{"formula": "tetragonal Rb3Ta(O2)4", "sg": "I-42m", "case": "absolute temperature 300 K", "xc": "DFT-r2SCAN", "lattice thermal conductivity (k_L) [W/mK]": 0.77, "isotopically pure lattice thermal conductivity [W/mK]": 0.77, "polycrystalline lattice thermal conductivity (100 nm grain size) [W/mK]": 0.71, "phonon thermal diffusivity [mm²/s]": 0.39, "volumetric specific heat at constant volume [MJ/(m³ K)]": 1.98}
{"formula": "orthorhombic HoScS3", "sg": "Pnma", "case": "absolute temperature 600 K", "xc": "DFT-r2SCAN", "κ_L along a [W/mK]": 1.2, "κ_L along b [W/mK]": 1.1, "κ_lat (c axis) [W/mK]": 0.97}
{"formula": "CaFe2O4-type BaGd2O4", "case": "absolute temperature 600 K", "xc": "DFT-r2SCAN", "lattice thermal conductivity (k_L) [W/mK]": 2.4, "isotopically pure lattice thermal conductivity [W/mK]": 2.4, "polycrystalline lattice thermal conductivity (100 nm grain size) [W/mK]": 2.0, "phonon thermal diffusivity [mm²/s]": 0.96, "volumetric specific heat at constant volume [MJ/(m³ K)]": 2.47, "heat-capacity-weighted relative anharmonic linewidth (% of phonon frequency)": 6.0}
{"formula": "orthorhombic RhO(OH)", "sg": "Pmn21", "case": "absolute temperature 600 K", "xc": "DFT-r2SCAN", "lattice thermal conductivity (k_L) [W/mK]": 40, "isotopically pure lattice thermal conductivity [W/mK]": 40, "polycrystalline lattice thermal conductivity (100 nm grain size) [W/mK]": 25, "phonon thermal diffusivity [mm²/s]": 10, "volumetric specific heat at constant volume [MJ/(m³ K)]": 3.87, "heat-capacity-weighted relative anharmonic linewidth (% of phonon frequency)": 1.2}
{"formula": "triclinic Na4TiO4", "sg": "P-1", "case": "absolute temperature 300 K", "xc": "DFT-r2SCAN", "κ_L along a [W/mK]": 3.6, "κ_L along b [W/mK]": 3.6, "κ_lat (c axis) [W/mK]": 3.9}
{"formula": "tetragonal ordered PtSe0.5S0.5", "sg": "P-4m2", "case": "absolute temperature 600 K", "xc": "DFT-r2SCAN", "κ_L along a [W/mK]": 23, "κ_L along b [W/mK]": 23, "κ_lat (c axis) [W/mK]": 20}
{"formula": "monoclinic Fe3Ga4", "sg": "C2/m", "case": "absolute temperature 600 K", "xc": "DFT-r2SCAN", "remark": "metallic, and in good metals electrons carry most of the heat; the lattice part leaves out scattering by electrons, so may be too high", "κ_L along a [W/mK]": 1.4, "κ_L along b [W/mK]": 1.2, "κ_lat (c axis) [W/mK]": 1.4}
{"formula": "ZnPdPt2O6", "sg": "Cmmm", "case": "at 300 K", "xc": "DFT-r2SCAN", "lattice thermal conductivity (k_L) [W/mK]": 21, "isotopically pure lattice thermal conductivity [W/mK]": 21, "polycrystalline lattice thermal conductivity (100 nm grain size) [W/mK]": 11, "phonon thermal diffusivity [mm²/s]": 7.6, "volumetric specific heat at constant volume [MJ/(m³ K)]": 2.72, "heat-capacity-weighted relative anharmonic linewidth (% of phonon frequency)": 1.3}
{"formula": "rhombohedral Mg2SeBr2", "sg": "R-3m", "case": "absolute temperature 300 K", "xc": "r2SCAN+rVV10", "lattice thermal conductivity (k_L) [W/mK]": 3.6, "isotopically pure lattice thermal conductivity [W/mK]": 3.7, "polycrystalline lattice thermal conductivity (100 nm grain size) [W/mK]": 2.8, "phonon thermal diffusivity [mm²/s]": 2.2, "volumetric specific heat at constant volume [MJ/(m³ K)]": 1.63, "heat-capacity-weighted relative anharmonic linewidth (% of phonon frequency)": 3.6}
{"formula": "tetragonal HfGeO4", "sg": "I41/amd", "case": "absolute temperature 600 K", "xc": "DFT-r2SCAN", "κ_L along a [W/mK]": 6.0, "κ_L along b [W/mK]": 6.0, "κ_lat (c axis) [W/mK]": 7.0}
{"formula": "Ca2SiB2O7", "sg": "P-421m", "case": "at 300 K", "xc": "DFT-r2SCAN", "lattice thermal conductivity (k_L) [W/mK]": 9.9, "isotopically pure lattice thermal conductivity [W/mK]": 10, "polycrystalline lattice thermal conductivity (100 nm grain size) [W/mK]": 6.5, "phonon thermal diffusivity [mm²/s]": 3.9, "volumetric specific heat at constant volume [MJ/(m³ K)]": 2.53, "heat-capacity-weighted relative anharmonic linewidth (% of phonon frequency)": 1.5}
{"formula": "NiAs-type MgTe", "sg": "P63/mmc", "case": "absolute temperature 300 K", "xc": "r2SCAN+rVV10", "κ_L along a [W/mK]": 2.5, "κ_L along b [W/mK]": 2.5, "κ_lat (c axis) [W/mK]": 3.8}
{"formula": "hexagonal K3HoSi2O7", "sg": "P63/mcm", "case": "absolute temperature 300 K", "xc": "DFT-r2SCAN", "κ_L along a [W/mK]": 1.4, "κ_L along b [W/mK]": 1.4, "κ_lat (c axis) [W/mK]": 1.6}
{"formula": "orthorhombic BiInO3", "sg": "Pna21", "case": "absolute temperature 300 K", "xc": "DFT-r2SCAN", "κ_L along a [W/mK]": 3.4, "κ_L along b [W/mK]": 3.0, "κ_lat (c axis) [W/mK]": 2.9}
{"formula": "KCrO2", "sg": "R-3m", "case": "at 300 K", "xc": "r2SCAN+U", "κ_L along a [W/mK]": 28, "κ_L along b [W/mK]": 28, "κ_lat (c axis) [W/mK]": 14}
{"formula": "rhombohedral SrBi2SnS6", "sg": "R3", "case": "absolute temperature 300 K", "xc": "r2SCAN+rVV10", "lattice thermal conductivity (k_L) [W/mK]": 1.3, "isotopically pure lattice thermal conductivity [W/mK]": 1.3, "polycrystalline lattice thermal conductivity (100 nm grain size) [W/mK]": 1.1, "phonon thermal diffusivity [mm²/s]": 0.90, "volumetric specific heat at constant volume [MJ/(m³ K)]": 1.47, "heat-capacity-weighted relative anharmonic linewidth (% of phonon frequency)": 4.8}
{"formula": "orthorhombic LaPS", "sg": "Pnma", "case": "absolute temperature 600 K", "xc": "DFT-r2SCAN", "remark": "metallic, and in good metals electrons carry most of the heat; the lattice part leaves out scattering by electrons, so may be too high", "lattice thermal conductivity (k_L) [W/mK]": 3.2, "isotopically pure lattice thermal conductivity [W/mK]": 3.3, "polycrystalline lattice thermal conductivity (100 nm grain size) [W/mK]": 2.6, "phonon thermal diffusivity [mm²/s]": 1.8, "volumetric specific heat at constant volume [MJ/(m³ K)]": 1.77, "heat-capacity-weighted relative anharmonic linewidth (% of phonon frequency)": 2.8}
{"formula": "monoclinic Ba3Ca2Si2N6", "sg": "C2/c", "case": "absolute temperature 300 K", "xc": "DFT-r2SCAN", "κ_L along a [W/mK]": 2.9, "κ_L along b [W/mK]": 2.5, "κ_lat (c axis) [W/mK]": 2.5}
{"formula": "monoclinic Co2Te3O8", "sg": "C2/c", "case": "absolute temperature 300 K", "xc": "r2SCAN+U", "lattice thermal conductivity (k_L) [W/mK]": 2.6, "isotopically pure lattice thermal conductivity [W/mK]": 2.6, "polycrystalline lattice thermal conductivity (100 nm grain size) [W/mK]": 2.0, "phonon thermal diffusivity [mm²/s]": 1.2, "volumetric specific heat at constant volume [MJ/(m³ K)]": 2.21, "heat-capacity-weighted relative anharmonic linewidth (% of phonon frequency)": 2.8}
{"formula": "Ca5V3O13", "sg": "P63/m", "case": "at 300 K", "xc": "DFT-r2SCAN", "κ_L along a [W/mK]": 1.3, "κ_L along b [W/mK]": 1.3, "κ_lat (c axis) [W/mK]": 1.6}
{"formula": "monoclinic Pb2O3", "sg": "P21/c", "case": "absolute temperature 300 K", "xc": "DFT-r2SCAN", "lattice thermal conductivity (k_L) [W/mK]": 2.0, "isotopically pure lattice thermal conductivity [W/mK]": 2.0, "polycrystalline lattice thermal conductivity (100 nm grain size) [W/mK]": 1.6, "phonon thermal diffusivity [mm²/s]": 0.87, "volumetric specific heat at constant volume [MJ/(m³ K)]": 2.28, "heat-capacity-weighted relative anharmonic linewidth (% of phonon frequency)": 3.6}
{"formula": "monoclinic ordered YAgSe0.5S1.5", "sg": "Cm", "case": "absolute temperature 300 K", "xc": "DFT-r2SCAN", "lattice thermal conductivity (k_L) [W/mK]": 1.6, "isotopically pure lattice thermal conductivity [W/mK]": 1.6, "polycrystalline lattice thermal conductivity (100 nm grain size) [W/mK]": 1.2, "phonon thermal diffusivity [mm²/s]": 0.93, "volumetric specific heat at constant volume [MJ/(m³ K)]": 1.74, "heat-capacity-weighted relative anharmonic linewidth (% of phonon frequency)": 4.1}
{"formula": "cubic Zn2TiO4", "sg": "Fd-3m", "case": "absolute temperature 600 K", "xc": "DFT-r2SCAN", "lattice thermal conductivity (k_L) [W/mK]": 4.6, "isotopically pure lattice thermal conductivity [W/mK]": 4.6, "polycrystalline lattice thermal conductivity (100 nm grain size) [W/mK]": 3.4, "phonon thermal diffusivity [mm²/s]": 1.3, "volumetric specific heat at constant volume [MJ/(m³ K)]": 3.61, "heat-capacity-weighted relative anharmonic linewidth (% of phonon frequency)": 7.5}
{"formula": "monoclinic Sr2Mn3O8", "sg": "C2/m", "case": "absolute temperature 300 K", "xc": "r2SCAN+U", "κ_L along a [W/mK]": 10, "κ_L along b [W/mK]": 11, "κ_lat (c axis) [W/mK]": 14}
{"formula": "trigonal MgCd2O3", "sg": "P-3m1", "case": "absolute temperature 300 K", "xc": "DFT-r2SCAN", "κ_L along a [W/mK]": 6.5, "κ_L along b [W/mK]": 6.5, "κ_lat (c axis) [W/mK]": 6.0}
{"formula": "rutile-type NiF2", "case": "absolute temperature 300 K", "xc": "r2SCAN+U", "lattice thermal conductivity (k_L) [W/mK]": 19, "isotopically pure lattice thermal conductivity [W/mK]": 19, "polycrystalline lattice thermal conductivity (100 nm grain size) [W/mK]": 13, "phonon thermal diffusivity [mm²/s]": 6.0, "volumetric specific heat at constant volume [MJ/(m³ K)]": 3.11, "heat-capacity-weighted relative anharmonic linewidth (% of phonon frequency)": 1.3}
{"formula": "monoclinic ordered In0.25Ga0.75N", "sg": "Cm", "case": "absolute temperature 300 K", "expt.": "In0.25Ga0.75N (alloy, P63mc): thermal conductivity 2.8 W/(m K) (film, 608 nm, 295 K, time-domain thermoreflectance)", "xc": "DFT-r2SCAN", "lattice thermal conductivity (k_L) [W/mK]": 79, "isotopically pure lattice thermal conductivity [W/mK]": 86, "polycrystalline lattice thermal conductivity (100 nm grain size) [W/mK]": 26, "phonon thermal diffusivity [mm²/s]": 33, "volumetric specific heat at constant volume [MJ/(m³ K)]": 2.43, "heat-capacity-weighted relative anharmonic linewidth (% of phonon frequency)": 0.28}
{"formula": "CdCr2S4 thiospinel", "case": "absolute temperature 600 K", "xc": "DFT-r2SCAN", "lattice thermal conductivity (k_L) [W/mK]": 6.2, "isotopically pure lattice thermal conductivity [W/mK]": 6.3, "polycrystalline lattice thermal conductivity (100 nm grain size) [W/mK]": 3.8, "phonon thermal diffusivity [mm²/s]": 3.0, "volumetric specific heat at constant volume [MJ/(m³ K)]": 2.07, "heat-capacity-weighted relative anharmonic linewidth (% of phonon frequency)": 1.4}
{"formula": "orthorhombic PdSe2", "sg": "Pbca", "case": "at 300 K", "expt.": "PdSe2 (Pbca): thermal conductivity 25.35 W/(m K) (nanostructure, 7.2 nm, in the basal plane, 295 K, micro-Raman thermometry), thermal conductivity 9.4 W/(m K) (nanostructure, 9.6 nm, in the basal plane, 295 K, suspended thermal bridge)", "xc": "r2SCAN+rVV10", "κ_L along a [W/mK]": 11, "κ_L along b [W/mK]": 15, "κ_lat (c axis) [W/mK]": 1.2}
{"formula": "orthorhombic Na2NiO2", "sg": "Cmc21", "case": "absolute temperature 600 K", "xc": "r2SCAN+U", "κ_L along a [W/mK]": 9.9, "κ_L along b [W/mK]": 2.2, "κ_lat (c axis) [W/mK]": 1.8}
{"formula": "C15 NbCo2", "sg": "Fd-3m", "case": "at 600 K", "xc": "DFT-r2SCAN", "remark": "metallic, and in good metals electrons carry most of the heat; the lattice part leaves out scattering by electrons, so may be too high", "lattice thermal conductivity (k_L) [W/mK]": 8.6, "isotopically pure lattice thermal conductivity [W/mK]": 8.6, "polycrystalline lattice thermal conductivity (100 nm grain size) [W/mK]": 6.9, "phonon thermal diffusivity [mm²/s]": 2.7, "volumetric specific heat at constant volume [MJ/(m³ K)]": 3.13, "heat-capacity-weighted relative anharmonic linewidth (% of phonon frequency)": 1.0}
{"formula": "orthorhombic Ca2ZnP2", "sg": "Cmc21", "case": "absolute temperature 300 K", "xc": "DFT-r2SCAN", "κ_L along a [W/mK]": 4.1, "κ_L along b [W/mK]": 1.9, "κ_lat (c axis) [W/mK]": 2.8}